DFT results

With r²SCAN, we obtain for In3Pt2TiY2 (No. 38) a ΔE_hull of 92 meV per atom, an E_coh of 4.77 eV/atom, a DOS at EF of 0.50 per eV per atom, an unrenormalised electronic heat capacity coefficient of 9.44 mJ/(mol K²), a density ρ of 9.24 g cm⁻³ and an energy of formation including the spin-orbit interaction of -0.826 eV/atom.
With r²SCAN, we obtain for PdRhFe6 (No. 65) a ΔE_hull of 47 meV per atom, an E_coh of 4.76 eV/atom, a DOS at EF of 0.61 per eV per atom, an unrenormalised electronic heat capacity coefficient of 11.52 mJ/(mol K²) and a density ρ of 8.86 g cm⁻³.
With r2SCAN+U, we obtain for CuNi2Mn3P6O24 (No. 1) a ΔE_hull of 54 meV per atom, a DOS at EF of 0.13 per eV per atom, an unrenormalised electronic heat capacity coefficient of 10.8 mJ/(mol K²) and a density ρ of 3.68 g cm⁻³.
Calculations on Y3Mg3PtZn2 (P-62m) with r²SCAN yield a ΔE_hull of 24 meV per atom, an E_coh of 3.43 eV/atom, a DOS at EF of 1.06 per eV per atom, an unrenormalised electronic heat capacity coefficient of 22.41 mJ/(mol K²), a density ρ of 5.50 g cm⁻³ and an energy of formation including the spin-orbit interaction of -0.521 eV/atom.
Calculations on InSc3C2 (No. 194) with r²SCAN yield a ΔE_hull of 80 meV per atom, an E_coh of 5.55 eV/atom, a DOS at EF of 0.27 per eV per atom, an unrenormalised electronic heat capacity coefficient of 3.90 mJ/(mol K²) and a density ρ of 4.40 g cm⁻³.
Calculations on CoFe2V (No. 123) with r²SCAN yield a ΔE_hull of 82 meV per atom, an E_coh of 4.77 eV/atom, a DOS at EF of 0.94 per eV per atom, an unrenormalised electronic heat capacity coefficient of 8.84 mJ/(mol K²) and a density ρ of 7.68 g cm⁻³.
With r²SCAN, we obtain for Pt5TiSi (No. 123) a ΔE_hull of 0.0 meV per atom, an E_coh of 6.29 eV/atom, a DOS at EF of 0.20 per eV per atom, an unrenormalised electronic heat capacity coefficient of 3.29 mJ/(mol K²), a density ρ of 16.4 g cm⁻³ and an energy of formation including the spin-orbit interaction of -0.867 eV/atom.
Calculations on MgCu2-type Pd2Ba with r²SCAN yield a ΔE_hull of 0.0 meV per atom, an E_coh of 4.06 eV/atom, a DOS at EF of 0.19 per eV per atom, an unrenormalised electronic heat capacity coefficient of 1.32 mJ/(mol K²) and a density ρ of 9.04 g cm⁻³.
Calculations on Zn5PtSc6 (No. 65) with r²SCAN yield a ΔE_hull of 0.0 meV per atom, an E_coh of 3.68 eV/atom, a DOS at EF of 0.63 per eV per atom, an unrenormalised electronic heat capacity coefficient of 17.9 mJ/(mol K²), a density ρ of 6.00 g cm⁻³ and an energy of formation including the spin-orbit interaction of -0.578 eV/atom.
Calculations on Zn8Pt2Ir (No. 71) with r²SCAN yield a ΔE_hull of 16 meV per atom, an E_coh of 3.14 eV/atom, a DOS at EF of 0.30 per eV per atom, an unrenormalised electronic heat capacity coefficient of 7.7 mJ/(mol K²), a density ρ of 11.57 g cm⁻³ and an energy of formation including the spin-orbit interaction of -0.372 eV/atom.
Calculations on MnEuPO (No. 26) with r²SCAN yield a ΔE_hull of 216 meV per atom, an E_coh of 4.60 eV/atom, a DOS at EF of 0.73 per eV per atom, an unrenormalised electronic heat capacity coefficient of 6.88 mJ/(mol K²) and a density ρ of 5.24 g cm⁻³.
Calculations on Zr2PdZn3 (Fmmm) with r²SCAN yield a ΔE_hull of 44 meV per atom, an E_coh of 3.76 eV/atom, a DOS at EF of 0.51 per eV per atom, an unrenormalised electronic heat capacity coefficient of 7.26 mJ/(mol K²) and a density ρ of 8.05 g cm⁻³.
Calculations on 3C-IrSrO3 with r²SCAN yield a ΔE_hull of 50 meV per atom, an E_coh of 5.28 eV/atom, a DOS at EF of 0.40 per eV per atom, an unrenormalised electronic heat capacity coefficient of 4.70 mJ/(mol K²), a density ρ of 8.85 g cm⁻³ and an energy of formation including the spin-orbit interaction of -1.829 eV/atom. Experimentally, it has a Sommerfeld coefficient of 3 mJ/(mol K²).
With r²SCAN, we obtain for Sr3Rh4Cu2 (C2/m) a ΔE_hull of 32 meV per atom, an E_coh of 4.09 eV/atom, a DOS at EF of 0.51 per eV per atom, an unrenormalised electronic heat capacity coefficient of 10.80 mJ/(mol K²) and a density ρ of 6.85 g cm⁻³.
With r²SCAN, we obtain for InAgLa (No. 187) a ΔE_hull of 21 meV per atom, an E_coh of 3.59 eV/atom, a DOS at EF of 0.58 per eV per atom, an unrenormalised electronic heat capacity coefficient of 4.08 mJ/(mol K²) and a density ρ of 7.53 g cm⁻³.
With r²SCAN, we obtain for CuPd12Hf3 (No. 123) a ΔE_hull of 9 meV per atom, an E_coh of 5.20 eV/atom, a DOS at EF of 0.39 per eV per atom, an unrenormalised electronic heat capacity coefficient of 14.7 mJ/(mol K²), a density ρ of 12.62 g cm⁻³ and an energy of formation including the spin-orbit interaction of -0.688 eV/atom.
With r²SCAN, we obtain for Cs2RbHgF6 (Fm-3m) a ΔE_hull of 14 meV per atom, an E_coh of 3.11 eV/atom, a DOS at EF of 0.63 per eV per atom, an unrenormalised electronic heat capacity coefficient of 14.8 mJ/(mol K²), a density ρ of 5.06 g cm⁻³ and an energy of formation including the spin-orbit interaction of -2.331 eV/atom.
Calculations on Sc2PtCu2 (Immm) with r²SCAN yield a ΔE_hull of 93 meV per atom, an E_coh of 4.91 eV/atom, a DOS at EF of 0.52 per eV per atom, an unrenormalised electronic heat capacity coefficient of 6.15 mJ/(mol K²), a density ρ of 8.31 g cm⁻³ and an energy of formation including the spin-orbit interaction of -0.599 eV/atom.
With r²SCAN, we obtain for AuPd5Ca8 (No. 82) a ΔE_hull of 66 meV per atom, an E_coh of 3.50 eV/atom, a DOS at EF of 0.42 per eV per atom, an unrenormalised electronic heat capacity coefficient of 13.7 mJ/(mol K²), a density ρ of 4.99 g cm⁻³ and an energy of formation including the spin-orbit interaction of -0.596 eV/atom.
Calculations on Zn9Co2Y (No. 141) with r²SCAN yield a ΔE_hull of 54 meV per atom, an E_coh of 2.41 eV/atom, a DOS at EF of 0.35 per eV per atom, an unrenormalised electronic heat capacity coefficient of 10.0 mJ/(mol K²) and a density ρ of 7.48 g cm⁻³.
With r²SCAN, we obtain for Ta6Fe5Rh (Immm) a ΔE_hull of 73 meV per atom, an E_coh of 6.48 eV/atom, a DOS at EF of 0.65 per eV per atom, an unrenormalised electronic heat capacity coefficient of 18.4 mJ/(mol K²), a density ρ of 13.83 g cm⁻³ and an energy of formation including the spin-orbit interaction of -0.118 eV/atom.
With r²SCAN, we obtain for GaCo3Mo2 (No. 194) a ΔE_hull of 80 meV per atom, an E_coh of 4.74 eV/atom, a DOS at EF of 0.81 per eV per atom, an unrenormalised electronic heat capacity coefficient of 11.40 mJ/(mol K²) and a density ρ of 9.47 g cm⁻³.
Calculations on Ga10PdBa2 (No. 139) with r²SCAN yield a ΔE_hull of 2 meV per atom, an E_coh of 3.31 eV/atom, a DOS at EF of 0.30 per eV per atom, an unrenormalised electronic heat capacity coefficient of 9.2 mJ/(mol K²) and a density ρ of 6.56 g cm⁻³.
With r²SCAN, we obtain for Ti4CBi2 (Pbam) a ΔE_hull of 69 meV per atom, an E_coh of 4.84 eV/atom, a DOS at EF of 0.70 per eV per atom, an unrenormalised electronic heat capacity coefficient of 11.55 mJ/(mol K²), a density ρ of 7.96 g cm⁻³ and an energy of formation including the spin-orbit interaction of -0.402 eV/atom.
With r²SCAN, we obtain for Ni6Co5V (No. 71) a ΔE_hull of 49 meV per atom, an E_coh of 4.73 eV/atom, a DOS at EF of 0.68 per eV per atom, an unrenormalised electronic heat capacity coefficient of 19.3 mJ/(mol K²) and a density ρ of 8.95 g cm⁻³.
Calculations on PtPdNa4H4 (No. 123) with r²SCAN yield a ΔE_hull of 1 meV per atom, an E_coh of 2.69 eV/atom, a DOS at EF of 0.06 per eV per atom, an unrenormalised electronic heat capacity coefficient of 1.4 mJ/(mol K²), a density ρ of 4.66 g cm⁻³ and an energy of formation including the spin-orbit interaction of -0.335 eV/atom.
With r²SCAN, we obtain for RhNiCoNb (No. 47) a ΔE_hull of 19 meV per atom, an E_coh of 5.60 eV/atom, a DOS at EF of 0.31 per eV per atom, an unrenormalised electronic heat capacity coefficient of 2.96 mJ/(mol K²) and a density ρ of 10.09 g cm⁻³.
Calculations on NiCo5Fe2 (No. 139) with r²SCAN yield a ΔE_hull of 87 meV per atom, an E_coh of 4.73 eV/atom, a DOS at EF of 0.53 per eV per atom, an unrenormalised electronic heat capacity coefficient of 9.92 mJ/(mol K²) and a density ρ of 8.77 g cm⁻³.
With r²SCAN, we obtain for InZrHf2B (No. 123) a ΔE_hull of 34 meV per atom, an E_coh of 5.87 eV/atom, a DOS at EF of 0.49 per eV per atom, an unrenormalised electronic heat capacity coefficient of 5.80 mJ/(mol K²), a density ρ of 9.73 g cm⁻³ and an energy of formation including the spin-orbit interaction of -0.470 eV/atom.
Calculations on InAuPd4 (No. 12) with r²SCAN yield a ΔE_hull of 18 meV per atom, an E_coh of 4.06 eV/atom, a DOS at EF of 0.39 per eV per atom, an unrenormalised electronic heat capacity coefficient of 5.46 mJ/(mol K²), a density ρ of 12.73 g cm⁻³ and an energy of formation including the spin-orbit interaction of -0.356 eV/atom.
Calculations on cubic Laves phase Cu2Mg with r²SCAN yield a ΔE_hull of 0.0 meV per atom, an E_coh of 3.29 eV/atom, a DOS at EF of 0.39 per eV per atom, an unrenormalised electronic heat capacity coefficient of 2.79 mJ/(mol K²) and a density ρ of 5.97 g cm⁻³. As measured, it has a Sommerfeld coefficient of 3.12 mJ/(mol K²) (from the heat capacity) and a density of 5.7924 g/cm³ (single crystal, 200 K).
With r2SCAN+rVV10, we obtain for Bi2Ga2In (No. 127) a ΔE_hull of 174 meV per atom, an E_coh of 2.60 eV/atom, a DOS at EF of 0.40 per eV per atom, an unrenormalised electronic heat capacity coefficient of 4.65 mJ/(mol K²), a density ρ of 8.74 g cm⁻³ and an energy of formation including the spin-orbit interaction of 0.161 eV/atom.